cinnabar (HgS) (P3221): calculated and measured properties

C12: experiment: 7.02 GPa (α (cinnabar), single crystal, constant electric field) | calculated: r²SCAN+rVV10 10.89 GPa; PET-MAD-S 1.6+D3(BJ) (machine-learned potential) 13.53 GPa; PET-OMat-S (machine-learned potential) 2.51 GPa; r²SCAN+rVV10 and r²SCAN 11 GPa; DFT (PBEsol) 6.37 GPa; PBE+D3(BJ) 8.6 GPa; DFT-LDA 20.47 GPa; r2SCAN meta-GGA 7.57 GPa; rev-vdW-DF2 8.95 GPa; r²SCAN+D3(BJ) 9.74 GPa; vdW-DF3-opt1 10.68 GPa; PET-OMAD-S (machine-learned potential) 9.81 GPa
Transverse speed of sound: experiment: 1.27 km/s (cinnabar) | calculated: DFT-LDA 1.456 km/s; PET-OMat-S (machine-learned potential) 1.022 km/s; r2SCAN meta-GGA 1.215 km/s; PET-OMAD-S (machine-learned potential) 1.302 km/s; r²SCAN+rVV10 1.34 km/s; DFT (PBEsol) 1.305 km/s
Lattice constant a: experiment: 4.149 Å (cinnabar, 298 K, X-ray diffraction) | calculated: r2SCAN meta-GGA 4.272 Å; PBE+D3(BJ) 4.165 Å; rev-vdW-DF2 4.186 Å; r²SCAN+D3(BJ) 4.181 Å; rVV10 4.25 Å; DFT (PBEsol) 4.11 Å; r²SCAN+rVV10 4.161 Å; HSE06+D3 4.28 Å
C44: experiment: 21.4 GPa (α (cinnabar), single crystal, constant electric field) | calculated: vdW-DF3-opt1 19.25 GPa; PET-OMat-S (machine-learned potential) 9.44 GPa; rev-vdW-DF2 18.37 GPa; vdW-DF-cx 27.62 GPa; r2SCAN meta-GGA 15.08 GPa; PET-OMAD-S (machine-learned potential) 18.37 GPa; r²SCAN+rVV10 and r²SCAN 19.6 GPa; r²SCAN+D3(BJ) 18.71 GPa; DFT (PBEsol) 18.18 GPa; r²SCAN+rVV10 19.01 GPa; DFT-LDA 23.6 GPa; PET-MAD-S 1.6+D3(BJ) (machine-learned potential) 18.2 GPa; PBE+D3(BJ) 19.07 GPa
Volume: experiment: 23.55 Å³/atom (diffraction) | calculated: vdW-DF-C09 21.79 Å³/atom; vdW-DF 24.2 Å³/atom; HSE06+D3 25.4 Å³/atom; SevenNet-l3i5+D3(BJ) (machine-learned potential) 24.13 Å³/atom; rVV10 25.06 Å³/atom; r²SCAN+D3(BJ) 24.15 Å³/atom; DFT-LDA 21.82 Å³/atom; PET-OMat-S+D3(BJ) (machine-learned potential) 23.69 Å³/atom; r²SCAN+D4 24.38 Å³/atom; r2SCAN meta-GGA 25.35 Å³/atom; DFT (PBEsol) 23.16 Å³/atom; r²SCAN+rVV10 23.82 Å³/atom; PBEsol+D3(BJ) 19.97 Å³/atom; PET-MAD-S 1.6+D3(BJ) (machine-learned potential) 23.93 Å³/atom
Electron mobility at 300 K: experiment: 50 cm²/(V s) (cinnabar (trigonal)); 45 cm²/(V s) (trigonal, 300 K, Hall mobility) | calculated: PBEsol on HSE06 bands+SOC 46.96 cm²/(V s)
Formation energy: experiment: -58 kJ/mol, or -0.301 eV/atom (formation enthalpy, α); -58.2 kJ/mol, or -0.302 eV/atom (formation enthalpy, 298 K, red form) | calculated: r²SCAN+rVV10 -0.242 eV/atom; vdW-DF-cx -0.408 eV/atom; PBE+D3(BJ) -0.242 eV/atom; DFT-LDA -0.275 eV/atom; r2SCAN meta-GGA -0.24 eV/atom; PET-OMAD-S+D3(BJ) (machine-learned potential) -0.265 eV/atom; rVV10 -0.188 eV/atom; vdW-DF3-opt1 -0.236 eV/atom; vdW-DF-C09 -0.429 eV/atom; r²SCAN+D4 -0.247 eV/atom; SCAN+rVV10 -0.232 eV/atom; HSE06+D3(BJ) -0.3 eV/atom; HSE06+D3 -0.251 eV/atom; PET-MAD-S 1.6+D3(BJ) (machine-learned potential) -0.314 eV/atom
Heat capacity at 300 K: experiment: 48.4 J/(mol K) (heat capacity, 298.15 K, evaluated compilation); 50.2 J/(mol K) (heat capacity, cinnabar, 297 K); 48.8 J/(mol K) (heat capacity, α (cinnabar), 298 K) | calculated: r²SCAN+rVV10 47.2 J/(K mol HgS); r2SCAN meta-GGA 47.32 J/(K mol HgS); PET-OMAD-S (machine-learned potential) 48.32 J/(K mol HgS); DFT (PBEsol) 47.78 J/(K mol HgS)
C11: experiment: 35.36 GPa (cinnabar, single crystal); 35 GPa (α, 300 K) | calculated: rev-vdW-DF2 38.04 GPa; r2SCAN meta-GGA 29.25 GPa; PET-MAD-S 1.6+D3(BJ) (machine-learned potential) 42.65 GPa; vdW-DF3-opt1 40.94 GPa; r²SCAN+rVV10 40.78 GPa; r²SCAN+D3(BJ) 38.31 GPa; DFT (PBEsol) 38.04 GPa; DFT-LDA 60.38 GPa; PET-OMat-S (machine-learned potential) 14.52 GPa; PET-OMAD-S (machine-learned potential) 38.22 GPa; PBE+D3(BJ) 37.18 GPa; r²SCAN+rVV10 and r²SCAN 41.6 GPa
Bulk modulus: experiment: 19.4 GPa (cinnabar, diamond-anvil powder XRD) | calculated: r²SCAN+D4 21 GPa; PET-OMat-S (machine-learned potential) 8.38 GPa; PBE+D3(BJ) 21.95 GPa; DFT (PBEsol) 22.59 GPa; r²SCAN+D3(BJ) 22.9 GPa; PET-OMAD-S (machine-learned potential) 23.8 GPa; rev-vdW-DF2 22.79 GPa; vdW-DF3-opt1 25.03 GPa; r²SCAN+rVV10 25 GPa; DFT-LDA 39.38 GPa; r2SCAN meta-GGA 17.62 GPa; PET-MAD-S 1.6+D3(BJ) (machine-learned potential) 27.22 GPa